Calculated properties

Compound, Space group, Case, Theory, Remark, Result, experiment
AuI, P4_2/ncm, -, PBEsol, -, lattice constant a 4.214 Å; lattice constant c 14.156 Å, "a = 4.355, c = 13.709 Å (295 K, synchrotron powder XRD)"
Rb2HfF4Cl2, C2/m, -, LDA, -, electron effective mass 3.11 m_e, -
Sc4NiRh2Pt, R-3m, -, r²SCAN, -, "electrons per atom (filled shells, Pt 5d) 9.0; band centre from the Fermi level (filled shells, Pt 5d) -4.13 eV", -
ZrZn2, P6/mmm, -, r²SCAN, -, interband ε2 (3 eV) 9.7; interband ε2 (5 eV) 12, -
BiTaTe2, P1, -, HSE06, -, calculated band gap with spin-orbit coupling 0.00 eV, -
Sb3O4Br, P4/mmm, -, PBEsol+D3, doubtful: the gap is so narrow that the bands may be inverted, electron effective mass 0.28 m_e, -
Nb5Si3 on Si(001), -, -, r²SCAN, -, interface energy 1.57 J/m², -
C9H9NO4, P-1, -, r2SCAN+rVV10, -, electron density of states mass 20 m_e; effective density of conduction states at 300 K 2.2e+21 per cm³; distance to the next conduction band 0.01 eV; hole mass 3.8 m_e; hole density of states mass 6.2 m_e; effective density of valence states at 300 K 3.9e+20 per cm³, -
Rb2Ag2VTe4, C222, -, r2SCAN+rVV10, -, nearest neighbours (V–Te) 2.61 Å; nearest neighbours (Ag–Te) 2.77 Å; nearest neighbours (Rb–Te) 3.71 Å, -
Ba3LaIrO6, R-3c, at 300 K, r²SCAN, -, median free path (heat carriers) 27 nm; median speed (heat carriers) 2.3 km/s; median lifetime (heat carriers) 11 ps, -
ZnIn2SnO6, R3, -, r2SCAN+rVV10, -, calculated least direct gap 1.51 eV, -
La2Pt4AgAl3, P-4m2, -, r²SCAN, -, states at Fermi level with spin-orbit coupling 0.55 per eV per atom, -
Ta3Os2RuFe3Zn3, Imm2, -, PET-OMat-S (machine-learned potential), -, transverse speed of sound in a polycrystal 2.394 km/s; elastic Debye temperature 330.3 K, -
MgInF5, C2/c, at 300 K, r²SCAN, -, lattice thermal conductivity 3.1 W/(m K); isotopically pure lattice thermal conductivity 3.1 W/(m K); lattice thermal conductivity in 100 nm grains 2.6 W/(m K); lattice thermal diffusivity 1.2 mm²/s; isochoric heat capacity 2.64 MJ/(m³ K); heat capacity weighted anharmonic linewidth percent of frequency 4.7, -
Cu11Mn13O32, C2/m, -, r2SCAN+U, -, volume 10.3 Å³/atom, -
K2GeSe3, P-1, electrons, HSE06+SOC, -, Seebeck coefficient at 600 K (doping 1e+18 per cm³) -649 μV/K; Seebeck coefficient at 600 K (doping 1e+19 per cm³) -451 μV/K; Seebeck coefficient at 600 K (doping 1e+20 per cm³) -256 μV/K; Seebeck coefficient at 600 K (doping 1e+21 per cm³) -82 μV/K, -
GdURu2, P4/mmm, -, r²SCAN, -, resistivity times mean free path along worst axis 24.8 ×10⁻¹⁶ Ω m²; spin polarisation of current -40 %, -
Cu2MgSiTe3S, Cm, -, r2SCAN+SOC, "The undoped crystal's own electrons and holes change the coefficient by 10 μV/K or more up to 10¹⁸ per cm³ at 900 K, and the second set's often at heavier doping and lower temperature too. Those values hang on the gap, and on giving electrons and holes the same relaxation time. r2SCAN usually makes a gap too narrow. HSE06 gives these bands a gap of 1.62 eV", undoped conductivity over relaxation time (600 K) 8e-05 ×10¹⁸ per Ω m s; undoped conductivity over relaxation time (900 K) 0.0064 ×10¹⁸ per Ω m s, -
P42/mnm CoF2(100) on Pnma YFeO3(001), -, -, r2SCAN+rVV10 with HSE06 band edges, -, valence offset (film less substrate) 0.17 eV; conduction offset (film less substrate) 1.51 eV, -
NbWO4, Cmmm, -, r2SCAN+U, -, calculated least direct gap 0.37 eV; calculated band gap with spin-orbit coupling 0.23 eV, -
CaSiO3, C2/m, -, r²SCAN, -, energy above hull 32 meV/atom; cohesive energy 6.30 eV/atom; density 3.18 g/cm³, CaSiO3 (phase not stated): density = 2.9 g/cm³
"Pnma SrZrO3(001) on Pm-3m BaSnO3(110), fit 2", -, -, r2SCAN+rVV10, -, work of separation 3.19 J/m²; shortest distance across 2.06 Å; interface dipole -0.408 eV, -
RuRhNiAl3, P4mm, -, r²SCAN, -, volume 12.8 Å³/atom, -
NiZn5, P-62m, -, r²SCAN, -, elastic constant (C11) 162 GPa; elastic constant (C12) 94.3 GPa; elastic constant (C13) 88.1 GPa; elastic constant (C33) 218 GPa; elastic constant (C44) 61.5 GPa, -
CsNaTe, P4/nmm, substitutional N impurity at the Te site (N(Te)), HSE06, -, transition level above valence band (+2/+1) 0.63 eV; transition level below conduction band (+2/+1) 2.26 eV; transition level above valence band (+1/0) 1.17 eV; transition level below conduction band (+1/0) 1.72 eV; transition level above valence band (0/-1) 2.60 eV; transition level below conduction band (0/-1) 0.29 eV, -
Pd2InAl, P4/mmm, -, HISS, -, bulk modulus 148 GPa, -
Rb2PdH4, P4_2/mnm, -, r²SCAN, -, bulk over shear modulus 2.18; longitudinal sound speed 2.70 km/s; transverse sound speed 1.44 km/s; mean sound speed 1.61 km/s; Debye temperature 174 K; minimum lattice thermal conductivity 0.41 W/(m K), -
Ca5Y3Mn3Ti5O24, P1, -, r²SCAN, hardly tested for such a crystal, anisotropy field in r2SCAN 1.8 T; magnetic hardness κ in r2SCAN 1.70; bound on the energy product in r2SCAN 19 kJ/m³, -
Ti2VPd, P4/mmm, "(100)-oriented surface, terminated by 2 Ti over VPd", r²SCAN, -, work function 3.65 eV, -
"orthorhombic Sc2S3 (001) on a cubic Si (100) substrate, lattice match 2", -, -, r2SCAN+rVV10, -, work of separation 0.837 J/m²; shortest distance across 2.20 Å; interface dipole -0.177 eV, -
Ba3SiSe5, P6_3mc, -, r²SCAN, -, formation energy -1.77 eV/atom, -
BaYAuTe3, Pnma, -, HSE06, -, calculated band gap 1.18 eV, -